Calculated properties

formula  space group  method  result  expt.
Ga₂Co₃Mn  P-3m1, No. 164  r²SCAN  energy above hull 0.0 meV/atom; cohesive energy 4.07 eV/atom; states at Fermi level 0.59 per eV per atom; unenhanced Sommerfeld coefficient 8.28 mJ/(mol K²); density 8.85 g/cm³  -
Ba3Zn4Al4  I-43m  r²SCAN  energy above hull 52 meV/atom; cohesive energy 2.63 eV/atom; states at Fermi level 0.52 per eV per atom; unenhanced Sommerfeld coefficient 13.4 mJ/(mol K²); density 4.68 g/cm³  -
AlIn₃Zn₄La₂  P-4m2, No. 115  r²SCAN  energy above hull 44 meV/atom; cohesive energy 2.92 eV/atom; states at Fermi level 0.31 per eV per atom; unenhanced Sommerfeld coefficient 7.3 mJ/(mol K²); density 6.84 g/cm³  -
AlLa₆Si₂  Immm, No. 71  r²SCAN  energy above hull 20 meV/atom; cohesive energy 4.55 eV/atom; states at Fermi level 0.80 per eV per atom; unenhanced Sommerfeld coefficient 16.92 mJ/(mol K²); density 5.50 g/cm³  -
Nb2Se3  C2/m  r2SCAN+rVV10  energy above hull 91 meV/atom; cohesive energy 5.28 eV/atom; states at Fermi level 0.16 per eV per atom; unenhanced Sommerfeld coefficient 1.85 mJ/(mol K²); density 6.25 g/cm³  Nb2Se3 (Mo2S3 type, P21/m): density 7.012 g/cm³ (X-ray density, X-ray diffraction); Nb2Se3 (P21/m): Sommerfeld coefficient 9.95 mJ/(mol K²) (by relaxation calorimetry, on a flux-grown single crystal)
Sc₃AsP₂  P-3m1, No. 164  r²SCAN  energy above hull 3 meV/atom; cohesive energy 5.28 eV/atom; states at Fermi level 0.11 per eV per atom; unenhanced Sommerfeld coefficient 1.56 mJ/(mol K²); density 3.89 g/cm³  -
PtPd₃B₂  Pm, No. 6  r²SCAN  energy above hull 0.0 meV/atom; cohesive energy 5.36 eV/atom; states at Fermi level 0.27 per eV per atom; unenhanced Sommerfeld coefficient 3.72 mJ/(mol K²); density 11.57 g/cm³; formation energy with spin-orbit coupling -0.288 eV/atom  -
TlPdK  P2₁/m, No. 11  r²SCAN  energy above hull 0.0 meV/atom; cohesive energy 2.58 eV/atom; states at Fermi level 0.25 per eV per atom; unenhanced Sommerfeld coefficient 1.74 mJ/(mol K²); density 6.56 g/cm³; formation energy with spin-orbit coupling -0.261 eV/atom  -